We ran r2SCAN with HSE06 band edges on PtBi/α-Ga2O3(0001) (remark: this method failed its lab check) and found that its E_c − E_F at the interface is 1.59 eV and its E_F − E_v at the interface is 3.04 eV.
When NbRuP (Pnma) is calculated with r2SCAN with spin–orbit coupling (remark: The undoped crystal's own electrons and holes change the coefficient by 10 μV/K or more up to 10²¹ per cm³ at 300 K, up to 10²¹ at 600 K and up to 10²¹ at 900 K, and the second set's often at heavier doping and lower temperature too. Those values, of which some even have their sign reversed, hang on the overlap, and on giving electrons and holes the same relaxation time. r2SCAN can close a real gap. HSE06 gives these bands no gap), the intrinsic conductivity per unit relaxation time (σ/τ) at T = 300 K is 75 ×10¹⁸ per Ω m s, the intrinsic conductivity per unit relaxation time (σ/τ) at T = 600 K is 78 ×10¹⁸ per Ω m s and the intrinsic conductivity per unit relaxation time (σ/τ) at T = 900 K is 81 ×10¹⁸ per Ω m s.
When cubic Cu3B7O13Br boracite (T = 300 K) is calculated with DFT-r2SCAN, the lattice thermal conductivity κ_L is 2.2 W/m·K, the k_L (no isotope scattering) is 2.2 W/m·K, the phonon thermal conductivity for a grain size of 100 nm is 2.1 W/m·K, the lattice thermal diffusivity (D_lat) is 0.86 mm²/s, the ρc_v is 2.55 MJ/(m³ K) and the heat-capacity-weighted anharmonic phonon linewidth as a percentage of frequency is 7.8.
When CsClF6 (R-3, #148) is calculated with HSE06+BSE, the binding energy of the first direct exciton is 2.957 eV and the energy of the lowest optically active exciton is 2.503 eV.
When BaAgF5 (C2/c, #15) is calculated with DFT-r2SCAN, the mean atomic volume is 15.3 Å3/atom.
When PbIn2UBr8 (P-1) is calculated with r2SCAN+U, the lead electric field gradient (V_zz) is -17.3 ×10²¹ V/m², the EFG asymmetry parameter η at the Pb site is 0.55, the indium electric field gradient (V_zz) is 6.61 ×10²¹ V/m², the EFG asymmetry parameter η at the In site is 0.71, the size of the In NMR quadrupolar coupling C_Q is 123 MHz and the frequency of the uppermost In NQR line is 19.7 MHz.
When ZnGa4As4S (R3m, #160) is calculated with Boltzmann equation in r2SCAN, the wave-like tunneling fraction of the lattice thermal conductivity at 300 K from the Boltzmann transport equation with r2SCAN is 0.88 %, the κ_L,max/κ_L,min at 300 K (r2SCAN, BTE) is 1.30, the r2SCAN BTE phonon thermal conductivity κ_ph in the direction of poorest heat conduction at 300 K is 17.09 W/m·K, the mean relative phonon linewidth at 300 K (BTE, r2SCAN) is 1.05 % and the isotropic average of the lattice thermal conductivity at 300 K at the r2SCAN level is 20.55 W/m·K.
We ran r2SCAN with HSE06 band edges on a germanium-on-aluminum antisite in TlAlGeS3 (P21/m, #11) (in the growth regime where the defect forms most readily) (remark: further charges may be stable) and found that its defect formation energy E^f for a mid-gap Fermi level is 0.29 eV.
When Sc3InGaN5 (Imm2, #44) is calculated with DFT-HSE06, the calculated direct gap E_g,dir is 2.248 eV.
We ran r2SCAN+rVV10 on Rb3BiNp2Te6 (C2/m, #12) and found that its number of 4p electrons per rubidium atom in filled states is 6.0, its VBM-referenced center of mass of the occupied Rb 4p partial DOS is -11.56 eV, its number of 6s electrons per bismuth atom in filled states is 2.0, its VBM-referenced center of mass of the occupied Bi 6s partial DOS is -10.95 eV, its number of 6p electrons per bismuth atom in filled states is 2.4 and its number of 6d electrons per neptunium atom in filled states is 1.9.
We ran DFT-r2SCAN on AlB2-type HfB2 (P6/mmm, #191) and found that its shortest B–B bond length is 1.81 angstrom and its closest Hf–B contact distance is 2.51 angstrom.
We ran r2SCAN with HSE06 band edges on a hafnium-on-sodium antisite in Na5Hf2F13 (C2/m, #12) (2a site at (0, 0, 0)) and found that its PL band width W(300 K) for hole capture by the +2 state is 0.81 eV.
We ran DFT-HSE06 on Pb2CdHgS3Se (R3m, #160) (1/1 superlattice) and found that its ΔE_f is -0.42 eV atom⁻¹.
When cotunnite-type PbBr2 is calculated with rVV10, the cell parameter a is 8.083 angstrom, the length of lattice vector b is 4.792 angstrom and the c lattice constant is 9.723 angstrom. Experimentally, it has a = 8.059, b = 4.732, c = 9.54 Å (diffraction, on the paper's own axes).
When K2Zn(CN)4 (Fd-3m) is calculated with rev-vdW-DF2, the ΔE_f is -0.16 eV atom⁻¹. As measured, K2Zn(CN)4 (Fd-3m) has a formation enthalpy of -100 kJ/mol (298 K).
When the (110) surface of chalcopyrite CuGaS2 is calculated with HSE06, as a correction to r2SCAN+rVV10, the surface ionization energy (HSE06) is 6.00 eV and the surface hybrid-functional (HSE06) electron affinity at the most stable facet is 3.80 eV.
We ran r2SCAN+rVV10 on SrCaPCl (P3m1, #156) and found that its energy above hull (E_hull) is 49 meV atom⁻¹, its atomisation energy per atom is 4.19 eV atom⁻¹ and its crystallographic density D_x is 2.62 g/cm3.
When Ba4SeS3 (Cmmm, #65) is calculated with r2SCAN+rVV10, the average phonon frequency of the Ba atoms is 89 cm-1, the average phonon frequency of the Se atoms is 116 cm-1 and the average phonon frequency of the S atoms is 173 cm-1.
When the (201) surface of Sb2AsSe (Cm, #8) (Sb termination above Sb and As and, on the other side, Se termination above As) is calculated with r2SCAN+rVV10, the average surface energy is 0.24 J/m2 and the average isotropic surface stress (positive = tensile) is -0.1 N/m.
When La2Pt3InSi4 (P-4m2) is calculated with DFT-r2SCAN, the mean imaginary dielectric constant ε₂ due to interband transitions at wavelengths of 800 to 2500 nm is 21.
We ran DFT-r2SCAN on Sr3Sn2 (P43212) and found that its CBM effective mass is 0.53 m_e.
We ran r2SCAN+rVV10 on Hg2SiS4 (I-42m) and found that its bulk modulus is 39 GPa.
When Al2SnTe (I-42d, #122) is calculated with DFT-PBEsol, the ΔE_f is -0.06 eV atom⁻¹.
We ran DFT-r2SCAN on Bi2CdO4 (I41/amd, #141) and found that its energy separation between the two highest valence bands is 0.00 eV.